Measured properties

Researchers measured B6O (R-3m, polycrystal, 99% dense) and found that its bulk modulus is 243 GPa.
When CrCoNi (Fm-3m) is measured, the bulk modulus is 187 GPa.